Values from experiment

C8H5Br6 (P-1, 38 atoms per cell, 298 K, diffraction) | experimental | volume of the unit cell 658.6 Å³, or 17.33 Å³ per atom
Al9Rh2 (P21/c, 22 atoms per cell, diffraction) | experimental | volume of the unit cell 354.5 Å³, or 16.11 Å³ per atom
VP2O7 (I-42d, 40 atoms per cell, diffraction) | experimental | volume of the unit cell 514.3 Å³, or 12.86 Å³ per atom
Cu2Mg (Fd-3m, 24 atoms per cell, 293 K, X-ray diffraction) | experimental | volume of the unit cell 348.4 Å³, or 14.52 Å³ per atom